Calculated properties

B2 ScRu [Pm-3m] / PBEsol / c44: 47.94 GPa / Poisson's ratio (Hill): 0.337 / longitudinal sound speed in the polycrystalline material: 5.537 km/s / polycrystalline transverse sound velocity: 2.746 km/s / Debye temperature (elastic): 364.8 K
Au, under 6 GPa pressure / PBEsol / c44: 46.75 GPa / Poisson's ratio (Hill): 0.431 / longitudinal sound speed in the polycrystalline material: 3.555 km/s / polycrystalline transverse sound velocity: 1.239 km/s / Debye temperature (elastic): 164.9 K; vs experiment: Au (Fm-3m) at ambient pressure: longitudinal speed of sound = 3240 m/s (293 K, hard drawn), transverse speed of sound = 1.2 km/s (approximate), Debye temperature = 164 K (calorimetric, from T-cubed law below 20 K); Au (fcc, Fm-3m) at ambient pressure: C44 = 42 GPa (298 K), Poisson's ratio = 0.42 (as drawn)
TiTaN2 [P-3m1] / MACE-MPA-0 (machine-learned potential) / c44: 105.1 GPa / Poisson's ratio (Hill): 0.299 / longitudinal sound speed in the polycrystalline material: 7.071 km/s / polycrystalline transverse sound velocity: 3.787 km/s / Debye temperature (elastic): 577.0 K
MgSiSe3 [R-3] / PET-OMAD-S (machine-learned potential) / c44: 26.50 GPa / Poisson's ratio (Hill): 0.298 / longitudinal sound speed in the polycrystalline material: 4.875 km/s / polycrystalline transverse sound velocity: 2.614 km/s / Debye temperature (elastic): 315.3 K
GeSi3 [P3m1] / PET-OMAD-S (machine-learned potential) / c44: 40.25 GPa / Poisson's ratio (Hill): 0.256 / calculated Vickers hardness (empirical relation): 7.219 GPa / longitudinal sound speed in the polycrystalline material: 6.791 km/s / polycrystalline transverse sound velocity: 3.888 km/s / Debye temperature (elastic): 469.2 K
Hg2SSe [P3m1] / PET-OMAD-S (machine-learned potential) / c44: 11.99 GPa / Poisson's ratio (Hill): 0.382 / longitudinal sound speed in the polycrystalline material: 3.021 km/s / polycrystalline transverse sound velocity: 1.322 km/s / Debye temperature (elastic): 148.1 K
zinc-blende GaP [F-43m], at 8 GPa / PBEsol / c44: 72.60 GPa / Poisson's ratio (Hill): 0.298 / longitudinal sound speed in the polycrystalline material: 6.536 km/s / polycrystalline transverse sound velocity: 3.506 km/s / Debye temperature (elastic): 440.3 K; vs experiment: GaP (F-43m) at ambient pressure: Poisson's ratio = 0.31 (single crystal), longitudinal speed of sound = 6.32 km/s (298 K), transverse speed of sound = 3.75 km/s; GaP (cubic, F-43m) at ambient pressure: C44 = 70.5 GPa (single crystal); GaP (zincblende, F-43m) at ambient pressure: Debye temperature = 445 K
TiAs [Fm-3m] / r²SCAN / c44: 49.92 GPa / Poisson's ratio (Hill): 0.255 / longitudinal sound speed in the polycrystalline material: 6.138 km/s / polycrystalline transverse sound velocity: 3.518 km/s / Debye temperature (elastic): 449.9 K
stishovite (SiO2) [P42/mnm] / PET-OMAD-S (machine-learned potential) / c44: 236.2 GPa / highest phonon frequency at q = 0 for the cell used in the calculation: 910.7 1/cm / Poisson's ratio (Hill): 0.208 / longitudinal sound speed in the polycrystalline material: 11.43 km/s / polycrystalline transverse sound velocity: 6.942 km/s / Debye temperature (elastic): 1148 K; vs experiment: C44 = 252 GPa (stishovite (rutile structure), 298 K), Poisson's ratio = 0.204 (ultrasonic sound velocities), longitudinal speed of sound = 11.7 km/s (stishovite, 298 K, isotropic average from elastic moduli), transverse speed of sound = 7.405 km/s (stishovite, single crystal, 298 K, Hill average from single-crystal constants, Brillouin scattering), Debye temperature = 1217 K (stishovite, from elastic constants, from room-temperature mean sound velocity)
TiRuAl [I4mm] / MACE-MPA-0 (machine-learned potential) / c44: 81.44 GPa / Poisson's ratio (Hill): 0.296 / longitudinal sound speed in the polycrystalline material: 6.067 km/s / polycrystalline transverse sound velocity: 3.265 km/s / Debye temperature (elastic): 441.5 K
NbRu2Al [P4/mmm] / SevenNet-0 (machine-learned potential) / c44: 55.60 GPa / Poisson's ratio (Hill): 0.394 / longitudinal sound speed in the polycrystalline material: 5.648 km/s / polycrystalline transverse sound velocity: 2.359 km/s / Debye temperature (elastic): 323.6 K
GaBAs2 [I-42d] / SevenNet-0 (machine-learned potential) / c44: 39.07 GPa / Poisson's ratio (Hill): 0.326 / calculated Vickers hardness (empirical relation): 4.799 GPa / longitudinal sound speed in the polycrystalline material: 4.836 km/s / polycrystalline transverse sound velocity: 2.455 km/s / Debye temperature (elastic): 311.8 K
NbWRhAl [P4mm] / PET-OMat-S (machine-learned potential) / c44: 3.07 GPa / Poisson's ratio (Hill): 0.459
body-centered cubic Li / PBEsol / c44: 10.71 GPa / Poisson's ratio (Hill): 0.360; vs experiment: C44 = 10.8 GPa (bcc, 78 K), Poisson's ratio = 0.36 (bcc, 298 K)
ScAl2N3 [I-4m2] / PET-OMAD-S (machine-learned potential) / c44: 79.02 GPa / Poisson's ratio (Hill): 0.321 / longitudinal sound speed in the polycrystalline material: 8.976 km/s / polycrystalline transverse sound velocity: 4.607 km/s / Debye temperature (elastic): 677.7 K
BeZnS2 [P3m1] / PET-MAD-S 1.6 (machine-learned potential) / c44: 38.82 GPa / Poisson's ratio (Hill): 0.270 / longitudinal sound speed in the polycrystalline material: 6.524 km/s / polycrystalline transverse sound velocity: 3.662 km/s / Debye temperature (elastic): 471.7 K
NiCu2Zn [P4/mmm] / PET-OMAD-S (machine-learned potential) / c44: 92.45 GPa / Poisson's ratio (Hill): 0.319 / longitudinal sound speed in the polycrystalline material: 5.178 km/s / polycrystalline transverse sound velocity: 2.668 km/s / Debye temperature (elastic): 395.2 K
SnGeSSe [R3m], -1.5% biaxial strain in the (0001) plane / PBEsol / c44: 47.63 GPa / energy difference ΔE with respect to the unstrained lattice: 3.064 meV per atom / average in-plane stress (σxx + σyy)/2 (tensile > 0): -1.401 GPa / Poisson's ratio (Hill): 0.235 / longitudinal sound speed in the polycrystalline material: 4.079 km/s / polycrystalline transverse sound velocity: 2.402 km/s
Heusler YCu2In [Fm-3m] / PBEsol / c44: 50.40 GPa / Poisson's ratio (Hill): 0.308 / longitudinal sound speed in the polycrystalline material: 4.437 km/s / polycrystalline transverse sound velocity: 2.335 km/s / Debye temperature (elastic): 299.5 K
Ba [Im-3m] / PBEsol / c44: 11.37 GPa / Poisson's ratio (Hill): 0.220; vs experiment: C44 = 9.5 GPa (single crystal), Poisson's ratio = 0.28 (bcc)
TiTaAg2 [P-6m2] / PBEsol / c44: 42.15 GPa / polarization-averaged intraband plasma energy: 4.498 eV / ab-plane unscreened plasma frequency: 4.678 eV / intraband plasma energy for polarisation parallel to the c axis: 4.117 eV / orientationally averaged ρλ figure of merit: 11.65 10⁻¹⁶ Ω m² / basal-plane ρλ: 10.55 10⁻¹⁶ Ω m²
Ta3TiC2 [P3m1] / PET-OMat-S (machine-learned potential) (remark: doubtful: the cell is unstable against strain in DFT) / c44: 71.13 GPa / Poisson's ratio (Hill): 0.295 / longitudinal sound speed in the polycrystalline material: 5.237 km/s / polycrystalline transverse sound velocity: 2.824 km/s / Debye temperature (elastic): 391.7 K
HfTi2C2N [P-3m1] / PET-OMat-S (machine-learned potential) / c44: 171.3 GPa / Poisson's ratio (Hill): 0.220 / longitudinal sound speed in the polycrystalline material: 7.681 km/s / polycrystalline transverse sound velocity: 4.605 km/s / Debye temperature (elastic): 686.4 K
gamma-MoC, under 10 GPa pressure / PET-OMAD-S (machine-learned potential) / c44: 232.5 GPa / Poisson's ratio (Hill): 0.240 / longitudinal sound speed in the polycrystalline material: 8.617 km/s / polycrystalline transverse sound velocity: 5.038 km/s / Debye temperature (elastic): 775.5 K; vs experiment: MoC (hexagonal) at ambient pressure: Poisson's ratio = 0.204; MoC (phase not stated) at ambient pressure: Debye temperature = 620 K